First-principles data

r2SCAN meta-GGA gives Tb2RhSi3 in P63/mmc an energy above the ground-state hull of 0.0 meV per atom, a N(EF) of 0.25 per eV per atom, an unenhanced Sommerfeld coefficient γ of 3.60 mJ/(mol K²) and a ρ of 7.32 g/cc. r2SCAN meta-GGA predicts that Cu3IrZn in #11 has an energy above the ground-state hull of 105 meV per atom, an E_coh of 4.05 eV/atom, a N(EF) of 0.40 per eV per atom, an unenhanced Sommerfeld coefficient γ of 4.75 mJ/(mol K²), a ρ of 11.88 g/cc and a heat of formation with spin-orbit effects included of 0.008 eV/atom. r2SCAN meta-GGA predicts that L12 Pd3Sn in Pm-3m has an energy above the ground-state hull of 0.0 meV per atom, an E_coh of 4.39 eV/atom, a N(EF) of 0.21 per eV per atom, an unenhanced Sommerfeld coefficient γ of 1.96 mJ/(mol K²), a ρ of 11.35 g/cc and a heat of formation with spin-orbit effects included of -0.495 eV/atom. r²SCAN+rVV10 gives PdBi2 in I4/mmm an energy above the ground-state hull of 49 meV per atom, an E_coh of 3.35 eV/atom, a N(EF) of 0.42 per eV per atom, an unenhanced Sommerfeld coefficient γ of 2.94 mJ/(mol K²), a ρ of 11.79 g/cc and a heat of formation with spin-orbit effects included of -0.139 eV/atom. Measurements on it find a Sommerfeld coefficient of 7.38 mJ/(mol K²) (at a low temperature, by relaxation calorimetry, on a single crystal) and a density of 11.87 g/cm³ (β, X-ray density). r2SCAN meta-GGA predicts that Fe2Ge2La in #139 has an energy above the ground-state hull of 43 meV per atom, an E_coh of 4.64 eV/atom, a N(EF) of 0.55 per eV per atom, an unenhanced Sommerfeld coefficient γ of 6.50 mJ/(mol K²) and a ρ of 7.18 g/cc. Experimentally, it has a Sommerfeld coefficient of 36 mJ/(mol K²) (from the heat capacity). r2SCAN meta-GGA gives Co2FePdSe6 in #146 an energy above the ground-state hull of 115 meV per atom, an E_coh of 3.59 eV/atom, a N(EF) of 0.55 per eV per atom, an unenhanced Sommerfeld coefficient γ of 13.0 mJ/(mol K²) and a ρ of 6.99 g/cc. r2SCAN meta-GGA predicts that CuPd3Zr2 in #99 has an energy above the ground-state hull of 0.0 meV per atom, an E_coh of 5.26 eV/atom, a N(EF) of 0.30 per eV per atom, an unenhanced Sommerfeld coefficient γ of 4.26 mJ/(mol K²) and a ρ of 9.34 g/cc. r2SCAN meta-GGA predicts that Mg2RhZr in #139 has an energy above the ground-state hull of 59 meV per atom, an E_coh of 4.02 eV/atom, a N(EF) of 0.47 per eV per atom, an unenhanced Sommerfeld coefficient γ of 4.44 mJ/(mol K²) and a ρ of 5.18 g/cc. r2SCAN meta-GGA gives IrPdTi4 in #123 an energy above the ground-state hull of 6 meV per atom, an E_coh of 5.60 eV/atom, a N(EF) of 0.53 per eV per atom, an unenhanced Sommerfeld coefficient γ of 7.44 mJ/(mol K²), a ρ of 8.70 g/cc and a heat of formation with spin-orbit effects included of -0.608 eV/atom. r2SCAN meta-GGA predicts that PdCu3N in Pm-3m has an energy above the ground-state hull of 131 meV per atom, an E_coh of 4.07 eV/atom, a N(EF) of 0.06 per eV per atom, an unenhanced Sommerfeld coefficient γ of 0.70 mJ/(mol K²) and a ρ of 9.10 g/cc. r2SCAN meta-GGA gives ScNi8In3 in P3m1 an energy above the ground-state hull of 72 meV per atom, an E_coh of 4.24 eV/atom, a N(EF) of 0.80 per eV per atom, an unenhanced Sommerfeld coefficient γ of 22.8 mJ/(mol K²) and a ρ of 8.83 g/cc. r2SCAN meta-GGA gives In5NiY in #123 an energy above the ground-state hull of 2 meV per atom, an E_coh of 3.35 eV/atom, a N(EF) of 0.43 per eV per atom, an unenhanced Sommerfeld coefficient γ of 7.21 mJ/(mol K²) and a ρ of 7.68 g/cc. r2SCAN meta-GGA predicts that Al2Pd8Sb in #44 has an energy above the ground-state hull of 68 meV per atom, an E_coh of 4.42 eV/atom, a N(EF) of 0.41 per eV per atom, an unenhanced Sommerfeld coefficient γ of 10.7 mJ/(mol K²), a ρ of 9.97 g/cc and a heat of formation with spin-orbit effects included of -0.547 eV/atom. r2SCAN meta-GGA gives AgAl2La in #63 an energy above the ground-state hull of 38 meV per atom, an E_coh of 3.92 eV/atom, a N(EF) of 0.61 per eV per atom, an unenhanced Sommerfeld coefficient γ of 5.72 mJ/(mol K²) and a ρ of 5.44 g/cc. r2SCAN meta-GGA gives RuGa2Al6 in P-62m an energy above the ground-state hull of 68 meV per atom, an E_coh of 3.93 eV/atom, a N(EF) of 0.22 per eV per atom, an unenhanced Sommerfeld coefficient γ of 4.77 mJ/(mol K²) and a ρ of 4.70 g/cc. r2SCAN meta-GGA predicts that AlGe3Ni12 in #123 has an energy above the ground-state hull of 0.0 meV per atom, an E_coh of 4.73 eV/atom, a N(EF) of 0.55 per eV per atom, an unenhanced Sommerfeld coefficient γ of 20.8 mJ/(mol K²) and a ρ of 8.95 g/cc.